Computed values

formula & symmetry & system & method & remark & computed minimum direct band gap [eV] & experimental value \\
\hline
GeHfO4 & Cmmm & - & HSE03 & - & 2.906 & - \\
OsAl2 & I4/mmm & +1% biaxial strain in the (110) plane, other dimensions held & GW (G0W0 from PBEsol) & - & 1.821 & - \\
hexagonal gallium monosulfide & P$\bar{6}$m2 & - & HSE06@PBE & - & 2.505 & GaS (hexagonal, P63/mmc): smallest direct gap 3.05 eV \\
hexagonal cuprous hydride & P6$_{3}$mc & - & GW (G0W0 from PBEsol) & - & 1.739 & - \\
NaAlAsI & Fmmm & -1% biaxial strain in the (010) plane & GGA-PBEsol & - & 1.343 & - \\
Sr2ZrHfO6 & Amm2 & at 2 GPa & r²SCAN & - & 4.472 & - \\
cubic aluminium arsenide & - & under uniaxial strain of -1% in the [001] direction & PBE+D3 & doubtful & 1.911 & unstrained AlAs (F-43m): smallest direct gap 3.02 eV \\
beta-strontium dibromide & - & - & GGA-PBEsol & - & 4.354 & - \\
cubic carbon & Fd$\bar{3}$m & under uniaxial strain of -0.8% in the [001] direction & PBE0 & - & 7.601 & unstrained C (diamond, Fd-3m): smallest direct gap 7.35 eV \\
trigonal Zn$_{2}$STe & P3m1 & at 0.5 GPa & GGA-PBEsol & - & 0.237 & - \\
Al3As2Sb & Cm & +3% biaxial strain in the (001) plane & HSE06@PBE & - & 1.840 & - \\
rutile germanium(IV) oxide & P4$_{2}$/mnm & (110)-oriented surface, thickness t = 9.4 Å & r²SCAN & - & 2.074 & bulk GeO2 (rutile, P42/mnm): band gap 4.68 eV \\
rhombohedral GaAl$_{3}$Sb$_{4}$ & R3m & (11$\bar{2}$0)-oriented surface, thickness t = 8.7 Å & BLYP+D3 & - & 1.287 & - \\
zinc-blende ZnSe & - & biaxially strained by +1.5% in the (001) plane & mBJ & - & 2.741 & unstrained ZnSe (sphalerite, F-43m): band gap 2.58 eV (at Γ) \\
trigonal SiSn & P3m1 & - & HSE06 & - & 1.159 & - \\
zinc-blende ZnS & - & at 6 GPa & GLLB-SC & - & 4.141 & ZnS (β, zincblende, F-43m) at ambient pressure: band gap 3.84 eV \\
Na6S5O & P31m & -1.5% biaxial strain in the (0001) plane, other dimensions held & GGA-PBE & - & 1.314 & - \\
wurtzite boron nitride & - & shear strain of +1.5% between the [1$\bar{1}$00] and [0001] directions & PW91 & - & 8.369 & BN (hexagonal (layered), P63/mmc): smallest direct gap 6.42 eV (film, 300 K, photocurrent excitation spectroscopy) \\
cubic lead hafnium oxide & - & at 4 GPa, starting from Pmmm & PBEsol0 & - & 4.133 & PbHfO3 (perovskite, Pbam) at ambient pressure: band gap 3.4 eV (optical measurement) \\
rock-salt sodium fluoride & Fm$\bar{3}$m & at 3 GPa & r2SCAN+rVV10 & - & 7.680 & NaF (Fm-3m) at ambient pressure: band gap 11.5 eV \\
Al4O5 & Cmcm & at 2.5 GPa & HSE06@PBE & - & 1.746 & - \\
rock-salt ZnO & Fm-3m & - & PW91 & - & 2.060 & ZnO (wurtzite, P63mc): band gap 3.2 eV \\
cubic indium monophosphide & F$\bar{4}$3m & +3% strain along [001], no Poisson relaxation & GW (G0W0 from LDA) & - & 1.029 & unstrained InP (F-43m): band gap 1.42 eV (Varshni fit to 0 K) \\
zinc-blende SiGe & - & at 1.5 GPa & mBJ & - & 2.536 & - \\